Calculations on CeHf3N4 (No. 166) with r2SCAN meta-GGA yield a nearest-neighbour bond length d(Hf–N) of 2.19 Å and a nearest-neighbour bond length d(Ce–N) of 2.55 Å.
Calculations on AsBa3N (No. 12) with r2SCAN+rVV10 yield an avg. Bader vol. (Ba) of 28.3 Å³, an avg. Bader vol. (As) of 48.7 Å³ and an avg. Bader vol. (N) of 17.0 Å³.
Measurements on Al2O3 (phase not stated) find a defect level above the valence band of 0.7 eV (for Mg, acceptor, Al site, hole emission energy, thermal annealing kinetics). With HSE06 hybrid DFT, we obtain for Mg_Al in Rh2O3(II)-type alumina (remark: further charges may be stable) an E(+/0) - E_VBM of 0.58 eV, an E_CBM - E(+/0) of 6.91 eV, an E(0/-) - E_VBM of 0.94 eV and an E_CBM - E(0/-) of 6.55 eV.
With HSE06 hybrid DFT, we obtain for C_N (next to 2 In and 4 Sc) in ordered Sc0.75In0.25N (No. 139) (12.5% C substitution) a theoretical largest spacing between adjacent energy levels near the Fermi level of 0.810 eV and a theoretical HOMO-LUMO gap of 0.000 eV.
Calculations on BaGe2In2 (No. 164) with r2SCAN meta-GGA yield an avg. Bader vol. (Ba) of 28.5 Å³, an avg. Bader vol. (In) of 25.9 Å³ and an avg. Bader vol. (Ge) of 31.1 Å³.
With r2SCAN+U, we obtain for Ce2K3O6Y (No. 12) a potassium 3p occupation number per atom of 5.9, an occupied K 3p band center relative to the valence band maximum of -15.24 eV, a cerium 5d occupation number per atom of 1.2, an occupied Ce 5d band center relative to the valence band maximum of -4.47 eV, a cerium 4f occupation number per atom of 1.2 and an occupied Ce 4f band center relative to the valence band maximum of -0.44 eV.
Experimentally, SrMoO4 (I41/a) has a highest zone-centre phonon of 887 cm⁻¹ (powder, Raman). Calculations on tetragonal strontium molybdate with r2SCAN+D4 (remark: without LO-TO splitting) yield a highest Γ-point phonon frequency of 905 1/cm.
With r2SCAN meta-GGA, we obtain for AgBMg (No. 164) an E_form of -0.11 eV per atom.